NiRu4Ga5 in P4/mmm | r2SCAN | volume: 13 Å³ per atom
orthorhombic Cr2RhPt in Cmmm, No. 65 | MACE-MPA-0 (machine-learned potential) (remark: not the ground state) | volume: 14 Å³ per atom
rhombohedral Sr2Au6Si3 in R-3c, No. 167, non-spin-polarized | r2SCAN | volume: 20 Å³ per atom
Hf6ZnC4 in Cmcm | r2SCAN | volume: 14 Å³ per atom
hexagonal ZrCrGe in P-62m, No. 189 | PET-OMat-S (machine-learned potential) | volume: 17 Å³ per atom
tetragonal MgLa3Ce3Sn in P-4m2, No. 115 | PET-OMat-S (machine-learned potential) | volume: 30 Å³ per atom
Mn2CuZn6 in P6/mmm | r2SCAN | volume: 14 Å³ per atom
monoclinic Na2Ni3(PO4)2(OH)2 in C2/m, No. 12 | r²SCAN+U | volume: 10 Å³ per atom
KY2MnO5 in Immm | r2SCAN | volume: 13 Å³ per atom
rhombohedral SnGe3 in R3m, No. 160 | GFN1-xTB (tight binding) | volume: 26 Å³ per atom
Pb3S2Se in C2/c | r2SCAN | volume: 28 Å³ per atom
rhombohedral CuScSeTe in R3m, No. 160, uniaxial [11-20] strain of -3% | r2SCAN | volume: 27 Å³ per atom
rhombohedral CuGaSi2O6 in R3, No. 146, at a pressure of 20 GPa | r2SCAN | volume: 8 Å³ per atom
orthorhombic CsLaCuF6 in Imma, No. 74 | r²SCAN+U | volume: 18 Å³ per atom
monoclinic Li2FeP4O12 in Pc, No. 7 | r²SCAN+U | volume: 12 Å³ per atom
TlFeBr3 in Pnma | r²SCAN+rVV10 | volume: 27 Å³ per atom
cubic VRuIrAl in F-43m, No. 216 | r2SCAN | volume: 13 Å³ per atom
C4H6O3 in P21/c | r²SCAN+rVV10 | volume: 8 Å³ per atom [observed: volume 8.72 Å³/atom (110 K, diffraction)]
cubic AgRhPdZn in F-43m, No. 216 | PET-MAD-S 1.6 (machine-learned potential) | volume: 15 Å³ per atom
NaCl-type GaTe | r2SCAN | volume: 25 Å³ per atom [observed: GaTe (C2/m): volume 29.94 Å³/atom (diffraction)]
triclinic C6H22Br4N2Sn in P-1, No. 2, at a pressure of 3 GPa | HSE06+D3(BJ) | volume: 10 Å³ per atom
ScBi3O6 in P21/c | r²SCAN+rVV10 | volume: 14 Å³ per atom
trigonal Li2SrPbAs2 in P-3m1, No. 164 | PBEsol | volume: 22 Å³ per atom
NiPtTeO6 in P42nm | r²SCAN+U | volume: 11 Å³ per atom
cubic NbRh2Al in Fm-3m, No. 225 | r²SCAN+rVV10 | volume: 15 Å³ per atom
rhombohedral Sc3Ag3VSe8 in R-3m, No. 166 | PBEsol | volume: 22 Å³ per atom
triclinic C2ClNO in P-1, No. 2, at a pressure of 1.5 GPa | HSE06+D3 | volume: 16 Å³ per atom
monoclinic SrTeO3 in P21/c, No. 14 | HSE06 | volume: 17 Å³ per atom [observed: SrTeO3 (C2): volume 17.89 Å³/atom (295 K, diffraction)]
tetragonal TiVW6 in P4/mmm, No. 123 | r2SCAN | volume: 15 Å³ per atom
monoclinic W2Ni3Pt4 in C2/m, No. 12 | r2SCAN | volume: 14 Å³ per atom
triclinic C9H10CeNO12 in P-1, No. 2 | r²SCAN+rVV10 | volume: 9 Å³ per atom
orthorhombic HfNb2Ge in Cmcm, No. 63 | r2SCAN | volume: 18 Å³ per atom